Calculated properties

1. rock salt HfC: GGA-PBEsol orientation-averaged linear thermal expansion coefficient αL(300 K) 5.355 ppm/K, Grüneisen parameter at 300 K 1.605, Cp at 300 K 37.90 J/(mol K), entropy at 298.15 K 38.84 J/(mol K); vs expt.: linear thermal expansion coefficient 6.3 10⁻⁶/K (polycrystal, 298 to 1273 K), heat capacity 37.5 J/(mol K) (298 K), standard entropy 40.1 J/(mol K) (298 K)
2. Lu (P6_3/mmc, no. 194): PET-OMAD-S (machine-learned potential) lowest optical-branch frequency at the BZ center (negative for an imaginary mode) 65.85 1/cm, orientation-averaged linear thermal expansion coefficient αL(300 K) 9.969 ppm/K, linear thermal expansion coefficient perpendicular to the c axis at 300 K 8.382 ppm/K, c-axis coefficient of thermal expansion (CTE) at 300 K 13.14 ppm/K, Grüneisen parameter at 300 K 0.942, Cp at 300 K 24.80 J/(mol K); vs expt.: linear thermal expansion coefficient 9.9 10⁻⁶/K (polycrystal, 295 K, CRC Handbook value), linear thermal expansion coefficient 4.8 10⁻⁶/K (A3 (hP2), single crystal, in the basal plane, 297 K), linear thermal expansion coefficient 20 10⁻⁶/K (along c, 295 K, CRC Handbook rare-earth table), Grüneisen parameter 1.15 (hcp), heat capacity 26.9 J/(mol K) (hcp, 298 K)
3. rock salt NaI, at a pressure of 1.5 GPa: PET-OMAD-S (machine-learned potential) orientation-averaged linear thermal expansion coefficient αL(300 K) 31.09 ppm/K, Grüneisen parameter at 300 K 1.621, Cp at 300 K 50.90 J/(mol K), entropy at 298.15 K 92.66 J/(mol K); vs expt.: NaI (Fm-3m) at ambient pressure: heat capacity 52.1 J/(mol K) (298.15 K, evaluated compilation), standard entropy 98.5 J/(mol K) (298 K); NaI (NaCl type, Fm-3m) at ambient pressure: linear thermal expansion coefficient 48 10⁻⁶/K; NaI (rock salt, Fm-3m) at ambient pressure: Grüneisen parameter 1.747 (single crystal, 298 K, thermodynamic)
4. GaPtLi2 (F-43m, no. 216): PET-OMAD-S (machine-learned potential) lowest optical-branch frequency at the BZ center (negative for an imaginary mode) 153.5 1/cm, orientation-averaged linear thermal expansion coefficient αL(300 K) 16.64 ppm/K, Grüneisen parameter at 300 K 1.608, Cp at 300 K 89.36 J/(mol K), entropy at 298.15 K 114.24 J/(mol K)
5. wurtzite InAs (P6_3mc, no. 186): GGA-PBEsol lowest optical-branch frequency at the BZ center (negative for an imaginary mode) 36.56 1/cm, orientation-averaged linear thermal expansion coefficient αL(300 K) 4.775 ppm/K, linear thermal expansion coefficient perpendicular to the c axis at 300 K 4.550 ppm/K, c-axis coefficient of thermal expansion (CTE) at 300 K 5.224 ppm/K, Grüneisen parameter at 300 K 0.568, Cp at 300 K 47.68 J/(mol K); vs expt.: InAs (F-43m): linear thermal expansion coefficient 4.52 10⁻⁶/K (300 K), Grüneisen parameter 0.57 (high-temperature value, thermal expansion); InAs (sphalerite, F-43m): linear thermal expansion coefficient 4.7 10⁻⁶/K (300 K); InAs (zincblende, F-43m): linear thermal expansion coefficient 4.5 10⁻⁶/K (300 K), heat capacity 47.6 J/(mol K) (single crystal, 298 K)
6. GaScN2 (R-3m, no. 166): GGA-PBEsol lowest optical-branch frequency at the BZ center (negative for an imaginary mode) 134.7 1/cm, orientation-averaged linear thermal expansion coefficient αL(300 K) 9.786 ppm/K, linear thermal expansion coefficient perpendicular to the c axis at 300 K 9.357 ppm/K, c-axis coefficient of thermal expansion (CTE) at 300 K 10.64 ppm/K, Grüneisen parameter at 300 K 2.053, Cp at 300 K 79.12 J/(mol K)
7. MgK2SiS4 (I-42m, no. 121): PET-MAD, harmonic, on a structure that the potential relaxed and DFT didn't upper edge divided by lower edge of the lowest-frequency gap in the phonon spectrum computed with a machine-learning force field (1 without a gap) 1.13, zero-point energy from a machine-learned potential 41.4 meV per atom, vibrational entropy at 298 K from a machine-learning potential 239.2 J/(mol K)
8. RuVN (P4/nmm, no. 129): GGA-PBEsol lowest optical-branch frequency at the BZ center (negative for an imaginary mode) 133.4 1/cm, orientation-averaged linear thermal expansion coefficient αL(300 K) 7.153 ppm/K, Grüneisen parameter at 300 K 2.106, Cp at 300 K 61.95 J/(mol K), entropy at 298.15 K 64.50 J/(mol K)
9. Y5Ca3As4 (R-3m, no. 166), element: Ca: PBEsol, harmonic, at constant volume constant-volume heat capacity at 298 K (PBEsol, harmonic approximation) 287 J/(mol K)
10. antiperovskite Sr3NSb: PET-OMAD-S (machine-learned potential) orientation-averaged linear thermal expansion coefficient αL(300 K) 8.220 ppm/K, Grüneisen parameter at 300 K 0.827, Cp at 300 K 118.05 J/(mol K), entropy at 298.15 K 196.45 J/(mol K)
11. Hf3TaB8 (P6/mmm): GGA-PBEsol orientation-averaged linear thermal expansion coefficient αL(300 K) 5.040 ppm/K, Grüneisen parameter at 300 K 1.495, Cp at 300 K 194.8 J/(mol K), entropy at 298.15 K 171.1 J/(mol K)
12. hcp Hf (P6_3/mmc, no. 194): GGA-PBEsol lowest optical-branch frequency at the BZ center (negative for an imaginary mode) 78.40 1/cm, orientation-averaged linear thermal expansion coefficient αL(300 K) 6.420 ppm/K, Grüneisen parameter at 300 K 1.147, Cp at 300 K 25.18 J/(mol K), entropy at 298.15 K 44.96 J/(mol K); vs expt.: linear thermal expansion coefficient 5.8 10⁻⁶/K (A3, 293 to 313 K), Grüneisen parameter 1, heat capacity 6.15 cal/(mol K) (hcp, 298.15 K), standard entropy 10.41 cal/(mol K) (hexagonal, 298 K)
13. AcCu3Tc4O12 (Im-3): PBEsol, quasi-harmonic to first order, at constant pressure constant-pressure heat capacity at 300 K calculated with PBEsol 418 J/(mol K)
14. fcc Ca: GGA-PBEsol Cp at 300 K 25.60 J/(mol K), entropy at 298.15 K 42.30 J/(mol K); vs expt.: heat capacity 26.28 J/(mol K) (298.15 K), standard entropy 9.9 cal/(mol K) (α, 298 K)
15. ThSi2-type BaGe2: PBEsol, harmonic PBEsol first phonon gap edge ratio (upper/lower, 1 if gapless) 1.32, ZPE (PBEsol) 20.4 meV per atom, PBEsol vibrational entropy S_vib at 298 K 130.8 J/(mol K)
16. inverse perovskite AlSc3C: GGA-PBEsol lowest optical-branch frequency at the BZ center (negative for an imaginary mode) 186.2 1/cm, orientation-averaged linear thermal expansion coefficient αL(300 K) 7.329 ppm/K, Grüneisen parameter at 300 K 1.169, Cp at 300 K 108.55 J/(mol K), entropy at 298.15 K 116.65 J/(mol K)